DFT results

DFT (PBEsol) run on wurtzite ZnTe [P63mc], +2.4% uniaxial strain along [0001] finished: lowest zone-center optical phonon frequency (negative if imaginary) = 41.97 cm^-1, direction-averaged lattice contribution to the thermal conductivity at room temperature = 16.53 W/m-K, lattice thermal conductivity κ⊥ (normal to c) at room temperature = 16.78 W/m-K, c-axis lattice thermal conductivity at room temperature = 16.03 W/m-K, average lattice thermal conductivity of the isotopically pure crystal at room temperature = 17.13 W/m-K; vs observed: unstrained ZnTe (F-43m): thermal conductivity 13.21 W/(m K) (295 K, photopyroelectric diffusivity and effusivity); unstrained ZnTe (cubic, F-43m): thermal conductivity 0.18 W/(cm K) (300 K)
DFT (PBEsol) run on hcp cadmium metal finished: lowest zone-center optical phonon frequency (negative if imaginary) = 39.89 cm^-1
DFT (PBEsol) run on SrPd2Ge2 [I4/mmm] finished: lowest zone-center optical phonon frequency (negative if imaginary) = 69.02 cm^-1
DFT (PBEsol) run on WMoSi [F-43m], on the lattice of WRuSi finished: lowest zone-center optical phonon frequency (negative if imaginary) = 215.7 cm^-1
DFT (PBEsol) run on otavite (CdCO3) [R-3c], +1.5% uniaxial strain along [0001] finished: lowest zone-center optical phonon frequency (negative if imaginary) = 89.34 cm^-1, direction-averaged lattice contribution to the thermal conductivity at room temperature = 3.816 W/m-K, c-axis lattice thermal conductivity at room temperature = 3.644 W/m-K, average lattice thermal conductivity of the isotopically pure crystal at room temperature = 3.853 W/m-K
DFT (PBEsol) run on CaCP2 [R-3m] finished: lowest zone-center optical phonon frequency (negative if imaginary) = 134.3 cm^-1
SevenNet-0+D3(BJ) (machine-learned potential) run on RbLuSe₂ [R3̄m] finished: lowest zone-center optical phonon frequency (negative if imaginary) = 65.68 cm^-1
PET-OMAD-S (machine-learned potential) run on β-cristobalite SiO2 [I-42d] finished: lowest zone-center optical phonon frequency (negative if imaginary) = 130.5 cm^-1
DFT-LDA run on GaSe, sheet, +1% biaxial strain in its plane finished: lowest zone-center optical phonon frequency (negative if imaginary) = 53.86 cm^-1
DFT (PBE) run on cubic SrTiO3 [Pm-3m], +2% biaxial strain in the (110) plane finished: lowest zone-center optical phonon frequency (negative if imaginary) = -219.4 cm^-1, direction-averaged optical dielectric constant = 6.413, long-wavelength refractive index n∞ averaged over polarisation directions = 2.532; vs observed: unstrained SrTiO3 (Pm-3m): refractive index 2.49 (average index); unstrained SrTiO3 (perovskite, Pm-3m): electronic permittivity 5.2
r2SCAN meta-GGA run on NbMoCo₆ [P6̄m2] finished: lowest zone-center optical phonon frequency (negative if imaginary) = 137.1 cm^-1
DFT (PBEsol) run on NaMgAs [P4/nmm] finished: lowest zone-center optical phonon frequency (negative if imaginary) = 88.95 cm^-1, direction-averaged lattice contribution to the thermal conductivity at room temperature = 2.344 W/m-K, lattice thermal conductivity κ⊥ (normal to c) at room temperature = 2.782 W/m-K, c-axis lattice thermal conductivity at room temperature = 1.468 W/m-K, average lattice thermal conductivity of the isotopically pure crystal at room temperature = 2.389 W/m-K
DFT (PBEsol) run on VTaO4 [I-4m2] finished: lowest zone-center optical phonon frequency (negative if imaginary) = 98.49 cm^-1
DFT (PBEsol) run on matlockite-type SrFCl finished: lowest zone-center optical phonon frequency (negative if imaginary) = 104.6 cm^-1, direction-averaged lattice contribution to the thermal conductivity at room temperature = 2.983 W/m-K, lattice thermal conductivity κ⊥ (normal to c) at room temperature = 3.485 W/m-K, c-axis lattice thermal conductivity at room temperature = 1.977 W/m-K, average lattice thermal conductivity of the isotopically pure crystal at room temperature = 3.002 W/m-K
DFT (PBEsol) run on magnesium silicide [Fm3̄m] finished: lowest zone-center optical phonon frequency (negative if imaginary) = 260.8 cm^-1, direction-averaged lattice contribution to the thermal conductivity at room temperature = 10.40 W/m-K, average lattice thermal conductivity of the isotopically pure crystal at room temperature = 11.02 W/m-K; vs observed: thermal conductivity 7.91 W/(m K)
r2SCAN meta-GGA run on α-Sn [Fd-3m], +2% uniaxial strain along [111] finished: lowest zone-center optical phonon frequency (negative if imaginary) = 184.3 cm^-1
DFT (PBEsol) run on ScH₃O₃ [P6₃/m] finished: lowest zone-center optical phonon frequency (negative if imaginary) = 172.9 cm^-1, direction-averaged optical dielectric constant = 3.765, long-wavelength refractive index n∞ averaged over polarisation directions = 1.940, ne − no = 0.154
GFN1-xTB (tight binding) run on MoSSe [P6̄m2], +1% axial strain in the [0001] direction (remark: doubtful: it relaxed to a cell whose proportions differ from the given one's by over 8%) finished: lowest zone-center optical phonon frequency (negative if imaginary) = 17.60 cm^-1
DFT (PBEsol) run on Al₂BSb₃ [I4̄m2] finished: lowest zone-center optical phonon frequency (negative if imaginary) = 52.90 cm^-1
r2SCAN meta-GGA run on rock-salt hafnium mononitride [Fm3̄m], +0.8% axial strain in the [110] direction finished: lowest zone-center optical phonon frequency (negative if imaginary) = 485.6 cm^-1
DFT (PBEsol) run on PtSnO₂ [R3̄m] finished: lowest zone-center optical phonon frequency (negative if imaginary) = 87.91 cm^-1
DFT (PBEsol) run on ScInN₂ [R3̄m] finished: lowest zone-center optical phonon frequency (negative if imaginary) = 133.2 cm^-1, direction-averaged optical dielectric constant = 9.088, direction-averaged lattice contribution to the thermal conductivity at room temperature = 11.92 W/m-K, lattice thermal conductivity κ⊥ (normal to c) at room temperature = 12.46 W/m-K, c-axis lattice thermal conductivity at room temperature = 10.83 W/m-K, average lattice thermal conductivity of the isotopically pure crystal at room temperature = 11.93 W/m-K
DFT (PBEsol) run on HfSiC₂ [P3m1], +3% axial strain in the [11̄00] direction finished: lowest zone-center optical phonon frequency (negative if imaginary) = 165.7 cm^-1, direction-averaged lattice contribution to the thermal conductivity at room temperature = 36.61 W/m-K, lattice thermal conductivity κ⊥ (normal to c) at room temperature = 41.94 W/m-K, average lattice thermal conductivity of the isotopically pure crystal at room temperature = 37.38 W/m-K
r2SCAN+rVV10 run on LiCd₂P₂ [I4/mmm] finished: lowest zone-center optical phonon frequency (negative if imaginary) = -139.3 cm^-1
SevenNet-0 (machine-learned potential) run on HfTaVC2 [R3m] finished: lowest zone-center optical phonon frequency (negative if imaginary) = 84.65 cm^-1
DFT (PBEsol) run on KLaO2 [R-3m] finished: lowest zone-center optical phonon frequency (negative if imaginary) = 88.58 cm^-1, direction-averaged lattice contribution to the thermal conductivity at room temperature = 4.851 W/m-K, lattice thermal conductivity κ⊥ (normal to c) at room temperature = 6.069 W/m-K, c-axis lattice thermal conductivity at room temperature = 2.415 W/m-K, average lattice thermal conductivity of the isotopically pure crystal at room temperature = 4.868 W/m-K
DFT (PBEsol) run on PtMg [P213] finished: lowest zone-center optical phonon frequency (negative if imaginary) = 44.32 cm^-1
PET-OMat-S (machine-learned potential) run on W₂Al₃ [I4/mmm] finished: lowest zone-center optical phonon frequency (negative if imaginary) = 99.92 cm^-1
DFT (PBEsol) run on cesium silver antimony chloride double perovskite [Fm3̄m] finished: lowest zone-center optical phonon frequency (negative if imaginary) = 18.58 cm^-1
DFT (PBEsol) run on MgHgS₂ [P4̄m2] finished: lowest zone-center optical phonon frequency (negative if imaginary) = 51.14 cm^-1
PET-MAD-S 1.6+D3(BJ) (machine-learned potential) run on IrPS [Pmn2₁] finished: lowest zone-center optical phonon frequency (negative if imaginary) = 127.0 cm^-1
r2SCAN meta-GGA run on NiCuAl2 [P4/mmm] finished: lowest zone-center optical phonon frequency (negative if imaginary) = 156.8 cm^-1, basal-plane ρe-ph at room temperature = 5.405 μΩ·cm, phonon resistivity ρph parallel to c at room temperature = 6.034 μΩ·cm, electron-phonon interaction constant lambda = 0.227, electron mean free path at room temperature = 23.95 nm